Calculated properties

When Ti3Si5C8 (space group P3m1) (+1% biaxial strain in the (11-20) plane) is calculated with DFT (PBEsol), the theoretical direct band gap is 0.662 eV.
We ran HSE06+D3(BJ) on C₄H₄GaI₃N₂ (space group P-1) and found that its theoretical direct band gap is 3.342 eV.
When SbSO (space group I4/mmm) is calculated with hybrid DFT (HSE06) (remark: doubtful), the theoretical direct band gap is 1.342 eV.
We ran DFT (PBEsol) on Be₂Zn₃SSe₄ (space group R3m) (P = 4 GPa) and found that its theoretical direct band gap is 2.046 eV.
We ran AM05 on HfV₂WO₁₀ (space group P4) (P = 5 GPa) and found that its theoretical direct band gap is 1.069 eV.
When C₂HgN₂Se₂ (space group C2/m) (P = 1 GPa) is calculated with B1WC, the theoretical direct band gap is 3.042 eV.
When Ge₆SSeTe₄ (space group P3m1) (-2% (0001) biaxial strain) is calculated with hybrid DFT (HSE06), the theoretical direct band gap is 0.940 eV.
Measurements on unstrained SnSe (orthorhombic layered Pmcn, Pnma) find a smallest direct gap of 1.05 eV (300 K, polarised white-light reflection/transmission). We ran rev-vdW-DF2 on SnSe (space group P2₁/m) (uniaxial [100] strain of -3%) and found that its theoretical direct band gap is 0.399 eV.
When ZnSe0.5Te0.5 (alloy, F-43m) is measured, the band gap is 2.3 eV. When ordered ZnSe₀.₅Te₀.₅ (space group I-42d) is calculated with hybrid DFT (HSE06), the theoretical direct band gap is 2.219 eV.
When Sc₂AlN₃ (space group P2/m) is calculated with DFT (r2SCAN), the theoretical direct band gap is 0.788 eV.
We ran r²SCANh on Zn₃S₂Te (space group I-4m2) (+1.2% (001) biaxial strain) and found that its theoretical direct band gap is 2.225 eV.
When OsSi2 (space group Cmce) is calculated with hybrid DFT (HSE06), the theoretical direct band gap is 1.617 eV.